Crystal	Symmetry	Case	Functional	Remark	Result	experiment
Heusler Co2VAl	-	-	r2SCAN+DMFT at 600 K with a fixed double counting	-	magnetic-ion contribution to the states at the poorer edge of the DMFT gap (0 if there is no gap or a wide band sets it) 0.00 %; electronic heat capacity coefficient by DMFT 31.56 mJ/(mol K²)	-
YRh4B4	#137	-	DFT-r2SCAN	-	volume V at T = 300 K 11.74 Å3/atom; density ρ at T = 300 K 8.55 g cm⁻³; static bulk modulus B_0 243 GPa; inverse compressibility at 0 K 237 GPa; inverse compressibility at 300 K 233 GPa; constant-pressure heat capacity at 300 K 191.7 J/(mol K)	volume 11.59 Å³/atom (diffraction)
YCoGe2	Cmcm	-	DFT-r2SCAN	-	molar heat capacity at constant volume at 50 K 28.4 J/(mol K); molar heat capacity at constant volume at 100 K 62.8 J/(mol K); molar heat capacity at constant volume at 200 K 87.2 J/(mol K); molar heat capacity at constant volume at 298 K 93.6 J/(mol K); molar heat capacity at constant volume at 600 K 98.0 J/(mol K); molar heat capacity at constant volume at 1000 K 99.2 J/(mol K)	-
Sc3As2S	Immm	-	DFT-r2SCAN	-	energy above the ground-state hull 0.0 meV per atom; cohesive energy (E_coh) 5.26 eV/atom; total density of states (TDOS) at E_F 0.28 per eV per atom; bare linear specific-heat coefficient γ_b 3.96 mJ/(mol K²); density ρ 4.47 g cm⁻³	-
Sc2Ni3IrSn4	P-4m2	-	DFT-r2SCAN	-	energy above the ground-state hull 221 meV per atom; cohesive energy (E_coh) 4.55 eV/atom; total density of states (TDOS) at E_F 0.50 per eV per atom; bare linear specific-heat coefficient γ_b 11.8 mJ/(mol K²); density ρ 8.29 g cm⁻³; energy of formation including the spin-orbit interaction -0.331 eV/atom	-
CrMoO4	R3m	1 + 1 superlattice	PBEsol+DMFT	-	coefficient of the T-linear term in the electronic heat capacity 2.688 mJ/(mol K²)	-
Ba2Pd4AgSb3	#115	-	DFT-r2SCAN	-	energy above the ground-state hull 0.0 meV per atom; cohesive energy (E_coh) 3.88 eV/atom; total density of states (TDOS) at E_F 0.47 per eV per atom; bare linear specific-heat coefficient γ_b 11.0 mJ/(mol K²); density ρ 8.13 g cm⁻³; energy of formation including the spin-orbit interaction -0.781 eV/atom	-
NiSb intermetallic	-	-	DFT-r2SCAN	-	volumetric change from elements to compound -18.71 %; Δ_fH -49.20 kJ/mol; decomposition energy (compound minus competing phases) -17.42 kJ/mol; Young's modulus 150.600 GPa; B 124.3 GPa; shear modulus 58.0 GPa	-
ZnIr2Te4	Fd-3m	-	r2SCAN+rVV10	-	molar heat capacity at constant volume at 50 K 56.7 J/(mol K); molar heat capacity at constant volume at 100 K 121.8 J/(mol K); molar heat capacity at constant volume at 200 K 158.2 J/(mol K); molar heat capacity at constant volume at 298 K 167.3 J/(mol K); molar heat capacity at constant volume at 600 K 172.9 J/(mol K); molar heat capacity at constant volume at 1000 K 173.6 J/(mol K)	-
Y2NiPdAs2	#26	uniaxial strain ∥ [010]: +0.8%	PBEsol+DMFT	-	coefficient of the T-linear term in the electronic heat capacity 3.540 mJ/(mol K²)	-
Ba4Pt2Bi5	P2/m	-	r2SCAN+rVV10	-	energy above the ground-state hull 44 meV per atom; cohesive energy (E_coh) 3.95 eV/atom; total density of states (TDOS) at E_F 0.35 per eV per atom; bare linear specific-heat coefficient γ_b 9.2 mJ/(mol K²); density ρ 8.76 g cm⁻³; energy of formation including the spin-orbit interaction -0.860 eV/atom	-
TiNbO4	I-4m2	-	PBEsol+DMFT	-	coefficient of the T-linear term in the electronic heat capacity 71.28 mJ/(mol K²)	-
Ca2NiPdZn	#44	-	DFT-r2SCAN	-	energy above the ground-state hull 6 meV per atom; cohesive energy (E_coh) 3.33 eV/atom; total density of states (TDOS) at E_F 0.45 per eV per atom; bare linear specific-heat coefficient γ_b 5.30 mJ/(mol K²); density ρ 5.14 g cm⁻³	-
MgRuP	#62	-	DFT-r2SCAN	-	energy above the ground-state hull 0.0 meV per atom; cohesive energy (E_coh) 4.49 eV/atom; total density of states (TDOS) at E_F 0.40 per eV per atom; bare linear specific-heat coefficient γ_b 2.85 mJ/(mol K²); density ρ 5.93 g cm⁻³	-
CuAl2Se3S	#1	-	DFT-r2SCAN	-	energy above the ground-state hull 70 meV per atom; cohesive energy (E_coh) 3.87 eV/atom; total density of states (TDOS) at E_F 0.30 per eV per atom; bare linear specific-heat coefficient γ_b 4.90 mJ/(mol K²); density ρ 3.99 g cm⁻³	-
Y8Si3AsTe4	#166	-	r2SCAN+rVV10	-	energy above the ground-state hull 0.0 meV per atom; cohesive energy (E_coh) 5.34 eV/atom; total density of states (TDOS) at E_F 0.17 per eV per atom; bare linear specific-heat coefficient γ_b 6.4 mJ/(mol K²); density ρ 5.29 g cm⁻³; energy of formation including the spin-orbit interaction -1.444 eV/atom	-
ordered BaTe0.5S0.5	#166	-	r2SCAN+rVV10	-	vibrational contribution to the entropy at 50 K 15.4 J/(mol K); vibrational contribution to the entropy at 100 K 39.0 J/(mol K); vibrational contribution to the entropy at 200 K 69.8 J/(mol K); vibrational contribution to the entropy at 298 K 89.0 J/(mol K); vibrational contribution to the entropy at 600 K 123.4 J/(mol K); vibrational contribution to the entropy at 1000 K 148.8 J/(mol K)	-
Mo	Im-3m	-3% uniaxial strain along [001]	PBEsol+DMFT	-	coefficient of the T-linear term in the electronic heat capacity 1.593 mJ/(mol K²)	unstrained Mo (Im-3m): Sommerfeld coefficient 1.83 mJ/(mol K²) (natural isotopic composition)
YIr2P2	#129	-	DFT-r2SCAN	-	energy above the ground-state hull 54 meV per atom; cohesive energy (E_coh) 6.13 eV/atom; total density of states (TDOS) at E_F 0.31 per eV per atom; bare linear specific-heat coefficient γ_b 3.70 mJ/(mol K²); density ρ 11.08 g cm⁻³; energy of formation including the spin-orbit interaction -1.083 eV/atom	-
IrPdBi6	R-3	-	r2SCAN+rVV10	-	energy above the ground-state hull 115 meV per atom; cohesive energy (E_coh) 3.41 eV/atom; total density of states (TDOS) at E_F 0.51 per eV per atom; bare linear specific-heat coefficient γ_b 9.52 mJ/(mol K²); density ρ 11.76 g cm⁻³; energy of formation including the spin-orbit interaction 0.042 eV/atom	-
Ag2AuSnS4	I-42m	-	DFT-r2SCAN	-	energy above the ground-state hull 102 meV per atom; cohesive energy (E_coh) 3.20 eV/atom; total density of states (TDOS) at E_F 0.71 per eV per atom; bare linear specific-heat coefficient γ_b 13.28 mJ/(mol K²); density ρ 5.79 g cm⁻³; energy of formation including the spin-orbit interaction -0.171 eV/atom	-
Nb3IrN	Cmcm	-	DFT-r2SCAN	-	energy above the ground-state hull 62 meV per atom; cohesive energy (E_coh) 7.05 eV/atom; total density of states (TDOS) at E_F 0.71 per eV per atom; bare linear specific-heat coefficient γ_b 8.40 mJ/(mol K²); density ρ 10.96 g cm⁻³; energy of formation including the spin-orbit interaction -0.810 eV/atom	-
Sc2AgAl	Fm-3m	-	DFT-r2SCAN	-	energy above the ground-state hull 7 meV per atom; cohesive energy (E_coh) 4.00 eV/atom; total density of states (TDOS) at E_F 0.58 per eV per atom; bare linear specific-heat coefficient γ_b 5.52 mJ/(mol K²); density ρ 4.67 g cm⁻³	-
Mo3Se4	#148	-	DFT-r2SCAN	-	energy above the ground-state hull 38 meV per atom; cohesive energy (E_coh) 4.46 eV/atom; total density of states (TDOS) at E_F 0.51 per eV per atom; bare linear specific-heat coefficient γ_b 8.40 mJ/(mol K²); density ρ 6.46 g cm⁻³	Sommerfeld coefficient 75 mJ/(mol K²) for Mo6Se8 (Chevrel, heat capacity), density 6.81 g/cm³ (rhombohedral Chevrel phase)
Hf4GaC3	P63/mmc	-	DFT-r2SCAN	-	energy above the ground-state hull 0.0 meV per atom; cohesive energy (E_coh) 7.38 eV/atom; total density of states (TDOS) at E_F 0.15 per eV per atom; bare linear specific-heat coefficient γ_b 2.80 mJ/(mol K²); density ρ 11.84 g cm⁻³; energy of formation including the spin-orbit interaction -0.990 eV/atom	-
Ba8Sr2In	#2	-	DFT-r2SCAN	-	energy above the ground-state hull 41 meV per atom; cohesive energy (E_coh) 2.13 eV/atom; total density of states (TDOS) at E_F 0.71 per eV per atom; bare linear specific-heat coefficient γ_b 18.5 mJ/(mol K²); density ρ 3.59 g cm⁻³	-
MgLaAuP2	#156	-	DFT-PBEsol	-	softest optical mode frequency at q = 0 (negative if unstable) 72.31 cm^-1; isotropically averaged linear thermal expansion coefficient (TEC) at 300 K 13.06 10⁻⁶/K; in-plane (⊥ c) coefficient of linear thermal expansion at 300 K 12.20 10⁻⁶/K; c-axis coefficient of thermal expansion (CTE) at 300 K 14.78 10⁻⁶/K; Grüneisen parameter at 300 K 1.822; isobaric heat capacity C_p at T = 300 K 117.65 J/(mol K)	-
amorphous Si65B29Y6 oxynitride with 38% N	-	-	r2SCAN+rVV10	a learned potential made the glass	S_vib(300 K) 1.46 k_B per atom; zero-point energy (ZPE) 113 meV per atom	-
Hf3PdPt2ZnIn2	#38	-	DFT-r2SCAN	-	energy above the ground-state hull 0.0 meV per atom; cohesive energy (E_coh) 5.34 eV/atom; total density of states (TDOS) at E_F 0.23 per eV per atom; bare linear specific-heat coefficient γ_b 4.77 mJ/(mol K²); density ρ 13.33 g cm⁻³; energy of formation including the spin-orbit interaction -0.809 eV/atom	-
Co2AuSn	P4/mmm	+1% biaxial strain in the (100) plane	PBEsol+DMFT	-	coefficient of the T-linear term in the electronic heat capacity 37.800 mJ/(mol K²)	-
La2AlSi3	#44	-	DFT-r2SCAN	-	energy above the ground-state hull 2 meV per atom; cohesive energy (E_coh) 4.97 eV/atom; total density of states (TDOS) at E_F 0.33 per eV per atom; bare linear specific-heat coefficient γ_b 4.68 mJ/(mol K²); density ρ 4.80 g cm⁻³	-
ordered Sr0.75Ca0.25Al2	#160	-	DFT-r2SCAN	-	energy above the ground-state hull 19 meV per atom; cohesive energy (E_coh) 3.31 eV/atom; total density of states (TDOS) at E_F 0.45 per eV per atom; bare linear specific-heat coefficient γ_b 3.21 mJ/(mol K²); density ρ 3.13 g cm⁻³	-